{"compound": "CsMn2F7", "space_group": "Cmmm", "method": "PBE+U", "a [Å]": 6.427, "b [Å]": 12.97, "lattice parameter c [Å]": 3.890}
{"compound": "hexagonal La₂O₃", "space_group": "P3̄m1, no. 164", "system": "at 5 GPa", "lab value": "La2O3 (hexagonal, P-3m1) at ambient pressure: a = 3.937, c = 6.13 Å, density = 6.51 g/cm³ (X-ray)", "method": "DFT-PBEsol", "a [Å]": 3.879, "lattice parameter c [Å]": 5.877, "crystallographic density Dx [g cm⁻³]": 7.063, "average nearest-neighbor distance [Å]": 2.395, "minimum first-shell coordination distance d_min of La [Å]": 2.331, "longest La–X distance (X = first-shell neighbor) [Å]": 2.653}
{"compound": "monoclinic HfO₂", "system": "at 3 GPa", "lab value": "HfO2 (P21/c): a = 5.117, b = 5.175, c = 5.291 Å (on the paper's own axes); HfO2 (monoclinic, baddeleyite type, P21/c) at ambient pressure: density = 10.108 g/cm³ (298 K, X-ray density)", "method": "DFT-PBEsol", "a [Å]": 5.041, "b [Å]": 5.154, "lattice parameter c [Å]": 5.195, "crystallographic density Dx [g cm⁻³]": 10.50, "average nearest-neighbor distance [Å]": 2.059, "minimum first-shell coordination distance d_min of O [Å]": 2.030}
{"compound": "rutile O₂Sn", "space_group": "P4₂/mnm, no. 136", "system": "-0.5% uniaxial strain along [001]", "lab value": "unstrained O2Sn (P42/mnm): density = 7 g/cm³ (288 to 298 K); unstrained O2Sn (cassiterite, P42/mnm): a = 4.738, c = 3.187 Å", "method": "DFT-PBEsol", "a [Å]": 4.782, "lattice parameter c [Å]": 3.200, "crystallographic density Dx [g cm⁻³]": 6.839, "average nearest-neighbor distance [Å]": 2.069, "minimum first-shell coordination distance d_min of O [Å]": 2.069, "longest O–X distance (X = first-shell neighbor) [Å]": 2.070}
{"compound": "rhombohedral LaAlO3", "space_group": "R-3c", "system": "+0.5% biaxial strain in the (0001) plane", "lab value": "unstrained LaAlO3 (pseudocubic perovskite, R-3c): density = 6.51 g/cm³ (single crystal, 298 K); unstrained LaAlO3 (pseudocubic, R-3c): a = 3.792 Å (298 K, pseudocubic cell)", "method": "DFT-PBEsol", "a [Å]": 5.386, "lattice parameter c [Å]": 13.03, "crystallographic density Dx [g cm⁻³]": 6.509, "average nearest-neighbor distance [Å]": 2.023, "minimum first-shell coordination distance d_min of Al [Å]": 1.908, "longest Al–X distance (X = first-shell neighbor) [Å]": 1.908}
{"compound": "AgBiCl₆Cs₂ double perovskite", "space_group": "Fm3̄m, no. 225", "system": "at 2 GPa", "lab value": "AgBiCl6Cs2 (Fm-3m) at ambient pressure: a = 10.775 Å (powder X-ray diffraction at room temperature)", "method": "DFT-PBEsol", "a [Å]": 10.48, "crystallographic density Dx [g cm⁻³]": 4.595, "average nearest-neighbor distance [Å]": 2.811, "minimum first-shell coordination distance d_min of Cs [Å]": 3.704, "longest Cs–X distance (X = first-shell neighbor) [Å]": 3.704, "change in cell volume [%]": -5.458}
{"compound": "RbYS2", "space_group": "R-3m", "lab value": "a = 4.044 Å (X-ray diffraction)", "method": "DFT-PBEsol", "a [Å]": 4.018, "lattice parameter c [Å]": 22.66, "crystallographic density Dx [g cm⁻³]": 3.749, "average nearest-neighbor distance [Å]": 2.877}
{"compound": "AlBaGeH", "space_group": "P3m1, no. 156", "lab value": "a = 4.345 Å (powder diffraction)", "method": "DFT-PBEsol", "a [Å]": 4.330, "lattice parameter c [Å]": 5.103, "crystallographic density Dx [g cm⁻³]": 4.770, "average nearest-neighbor distance [Å]": 2.148, "minimum first-shell coordination distance d_min of Ge [Å]": 2.537, "longest Ge–X distance (X = first-shell neighbor) [Å]": 2.537}
{"compound": "2H-MoS2", "space_group": "P63/mmc", "system": "Sc substituting for Mo, 1 in 8", "method": "PBE+D3(BJ)", "a [Å]": 3.199, "lattice parameter c [Å]": 11.93, "average nearest-neighbor distance at the 6-coordinate dopant site [Å]": 2.479, "atomic volume change ΔΩ/Ω0 [%]": 2.091}
{"compound": "O₂Zr", "space_group": "Pca2₁, no. 29", "system": "fluorine on the oxygen site (FO) (3-fold site), 1 in 16", "method": "DFT-r2SCAN", "a [Å]": 5.285, "b [Å]": 5.086, "lattice parameter c [Å]": 5.131, "average nearest-neighbor distance at the 3-coordinate dopant site [Å]": 2.239, "atomic volume change ΔΩ/Ω0 [%]": 0.873}
{"compound": "AsSbSe₂Te", "system": "atomically thin sheet", "method": "PBE+D3(BJ)", "a [Å]": 3.950, "average nearest-neighbor distance [Å]": 2.769, "thickness between the outermost atoms [Å]": 6.960}
{"compound": "O₃SiZn", "space_group": "Ibam, no. 72", "system": "+2% biaxial strain in the (100) plane", "lab value": "unstrained O3SiZn (ilmenite, R-3): density = 5.253 g/cm³ (X-ray density, powder X-ray diffraction)", "method": "DFT-PBEsol", "a [Å]": 9.049, "b [Å]": 11.14, "lattice parameter c [Å]": 5.606, "crystallographic density Dx [g cm⁻³]": 3.326, "average nearest-neighbor distance [Å]": 1.698, "minimum first-shell coordination distance d_min of Si [Å]": 1.632}
{"compound": "MgO₆Zn₅", "space_group": "P3m1, no. 156", "system": "-1% biaxial strain in the (0001) plane", "method": "DFT-PBEsol", "a [Å]": 3.214, "lattice parameter c [Å]": 15.75, "crystallographic density Dx [g cm⁻³]": 5.270, "average nearest-neighbor distance [Å]": 1.966, "minimum first-shell coordination distance d_min of O [Å]": 1.952, "longest O–X distance (X = first-shell neighbor) [Å]": 1.977}
{"compound": "ordered ZnS₀.₅Te₀.₅", "space_group": "P3m1, no. 156", "method": "DFT-PBEsol", "a [Å]": 4.038, "lattice parameter c [Å]": 6.646, "crystallographic density Dx [g cm⁻³]": 5.138, "average nearest-neighbor distance [Å]": 2.402, "minimum first-shell coordination distance d_min of S [Å]": 2.314, "longest S–X distance (X = first-shell neighbor) [Å]": 2.420}
{"compound": "NiW₃", "space_group": "Pm3̄m, no. 221", "method": "DFT-PBEsol", "a [Å]": 3.861, "crystallographic density Dx [g cm⁻³]": 17.61, "average nearest-neighbor distance [Å]": 2.730}
{"compound": "C₂SiTi", "space_group": "R3m, no. 160", "system": "bismuth on the titanium site (BiTi), 1 in 7", "method": "DFT-PBE", "a [Å]": 3.208, "lattice parameter c [Å]": 16.38, "average nearest-neighbor distance at the 4-coordinate dopant site [Å]": 2.247, "atomic volume change ΔΩ/Ω0 [%]": 2.766}
{"compound": "AlB2-type TaB2", "space_group": "P6/mmm", "system": "at 9 GPa", "lab value": "TaB2 (hexagonal, P6/mmm) at ambient pressure: a = 3.078 Å, density = 12.54 g/cm³ (theoretical density)", "method": "DFT-PBEsol", "a [Å]": 3.063, "lattice parameter c [Å]": 3.254, "crystallographic density Dx [g cm⁻³]": 12.72, "average nearest-neighbor distance [Å]": 1.980, "minimum first-shell coordination distance d_min of B [Å]": 1.768, "longest B–X distance (X = first-shell neighbor) [Å]": 1.768}
{"compound": "TaWMo3P5", "space_group": "P3m1", "method": "DFT (LDA)", "a [Å]": 3.211, "lattice parameter c [Å]": 15.99}
{"compound": "matlockite-type BaFCl", "space_group": "P4/nmm", "lab value": "a = 4.416, c = 7.248 Å (diffraction), density = 4.51 g/cm³ (tetragonal, 291 K)", "method": "DFT-PBE", "a [Å]": 4.443, "lattice parameter c [Å]": 7.346, "crystallographic density Dx [g cm⁻³]": 4.391, "average nearest-neighbor distance [Å]": 2.871, "average distance from F to its 4 nearest neighbors [Å]": 2.683}
{"compound": "GeNiPdSi", "space_group": "Pmn2₁, no. 31", "method": "DFT-PBEsol", "a [Å]": 3.344, "b [Å]": 5.610, "lattice parameter c [Å]": 5.925, "crystallographic density Dx [g cm⁻³]": 7.943, "average nearest-neighbor distance [Å]": 2.378, "average distance from Pd to its 9 nearest neighbors [Å]": 2.572}
{"compound": "GaHSnSr", "space_group": "P3m1, no. 156", "system": "+3% uniaxial strain along [0001]", "lab value": "unstrained GaHSnSr (P3m1): a = 4.483, c = 5.191 Å (diffraction)", "method": "DFT-r2SCAN", "a [Å]": 4.433, "lattice parameter c [Å]": 5.319, "crystallographic density Dx [g cm⁻³]": 5.082, "average nearest-neighbor distance [Å]": 2.181, "minimum first-shell coordination distance d_min of Sr [Å]": 2.590, "longest Sr–X distance (X = first-shell neighbor) [Å]": 2.590}
{"compound": "C₂HfSi", "space_group": "P3m1, no. 156", "system": "gallium on the silicon site (GaSi) (site 1 of 2), 25% Ga", "method": "DFT-PBE", "a [Å]": 3.363, "lattice parameter c [Å]": 11.07, "average nearest-neighbor distance at the 4-coordinate dopant site [Å]": 2.040, "atomic volume change ΔΩ/Ω0 [%]": 2.251}
{"compound": "AlAsPTl", "space_group": "R3m, no. 160", "system": "titanium on the thallium site (TiTl) (next to 1 As and 3 P), 1 in 8", "method": "DFT-PBE", "a [Å]": 4.150, "lattice parameter c [Å]": 41.07, "average nearest-neighbor distance at the 4-coordinate dopant site [Å]": 2.454, "atomic volume change ΔΩ/Ω0 [%]": -1.448}
{"compound": "N₂OSi₂", "space_group": "Cmc2₁, no. 36", "lab value": "a = 8.843, b = 5.473, c = 4.835 Å (on the paper's own axes), density = 2.84 g/cm³ (sinoite, calculated from X-ray cell)", "method": "DFT-PBEsol", "a [Å]": 8.931, "b [Å]": 5.521, "lattice parameter c [Å]": 4.868, "crystallographic density Dx [g cm⁻³]": 2.773, "average nearest-neighbor distance [Å]": 1.671, "minimum first-shell coordination distance d_min of O [Å]": 1.633}
{"compound": "Mg₂O₃Zn", "space_group": "I4/mmm, no. 139", "system": "lithium on the magnesium site (LiMg), under +1.6% of biaxial strain in the (001) plane, 10% Li", "method": "DFT-PBEsol", "a [Å]": 3.044, "lattice parameter c [Å]": 12.43, "average nearest-neighbor distance at the 6-coordinate dopant site [Å]": 2.184, "atomic volume change ΔΩ/Ω0 [%]": -0.737}
{"compound": "AgAl₃Na₂O₆", "space_group": "C2/m, no. 12", "system": "lead on the aluminum site (PbAl) (site 2 of 2), 1 in 12", "method": "DFT-PBEsol", "a [Å]": 11.15, "b [Å]": 8.798, "lattice parameter c [Å]": 5.100, "average nearest-neighbor distance at the 6-coordinate dopant site [Å]": 2.239, "atomic volume change ΔΩ/Ω0 [%]": 4.326}
{"compound": "Ti", "space_group": "P6/mmm", "system": "-1.5% biaxial strain in the (0001) plane", "lab value": "unstrained Ti (P6/mmm): a = 4.627, c = 2.83 Å (polycrystal, X-ray diffraction); unstrained Ti (P63/mmc): density = 4.5 g/cm³ (wire)", "method": "DFT-PBEsol", "a [Å]": 4.447, "lattice parameter c [Å]": 2.820, "crystallographic density Dx [g cm⁻³]": 4.939, "average nearest-neighbor distance [Å]": 2.651, "minimum first-shell coordination distance d_min of Ti [Å]": 2.567, "longest Ti–X distance (X = first-shell neighbor) [Å]": 2.929}
{"compound": "LaAuGe", "space_group": "P63mc", "system": "-1.5% biaxial strain in the (0001) plane", "lab value": "unstrained LaAuGe (P63mc): a = 4.462, c = 8.161 Å (diffraction)", "method": "DFT-r2SCAN", "a [Å]": 4.423, "lattice parameter c [Å]": 8.392, "crystallographic density Dx [g cm⁻³]": 9.542, "average nearest-neighbor distance [Å]": 2.781, "minimum first-shell coordination distance d_min of Au [Å]": 2.564, "longest Au–X distance (X = first-shell neighbor) [Å]": 2.564}
{"compound": "Pd2CoF6", "space_group": "P42/mnm", "method": "PBE+U", "a [Å]": 4.950, "lattice parameter c [Å]": 10.07}
{"compound": "SnSi7C8", "space_group": "Cm", "system": "N substituting for C (site 3 of 8), 1 in 16", "method": "DFT-r2SCAN", "a [Å]": 21.22, "b [Å]": 3.134, "lattice parameter c [Å]": 5.438, "average nearest-neighbor distance at the 4-coordinate dopant site [Å]": 1.950, "atomic volume change ΔΩ/Ω0 [%]": -0.433}
{"compound": "γ-CuTi", "space_group": "P4/nmm, no. 129", "system": "-3.6% biaxial strain in the (110) plane", "lab value": "unstrained CuTi (B11, P4/nmm): a = 3.12, c = 5.92 Å; unstrained CuTi (amorphous): density = 6.25 g/cm³", "method": "DFT-PBEsol", "a [Å]": 3.062, "lattice parameter c [Å]": 5.625, "crystallographic density Dx [g cm⁻³]": 7.030, "average nearest-neighbor distance [Å]": 2.475, "minimum first-shell coordination distance d_min of Ti [Å]": 2.507, "longest Ti–X distance (X = first-shell neighbor) [Å]": 3.062}
{"compound": "rocksalt BrNa", "space_group": "Fm3̄m, no. 225", "system": "at 1 GPa", "lab value": "BrNa (Fm-3m) at ambient pressure: density = 3.16 g/cm³ (initial density of shock-compression sample); BrNa (NaCl structure, Fm-3m) at ambient pressure: a = 5.977 Å (299 K)", "method": "DFT-PBEsol", "a [Å]": 5.835, "crystallographic density Dx [g cm⁻³]": 3.441, "average nearest-neighbor distance [Å]": 2.917, "minimum first-shell coordination distance d_min of Br [Å]": 2.917, "longest Br–X distance (X = first-shell neighbor) [Å]": 2.917, "change in cell volume [%]": -4.043}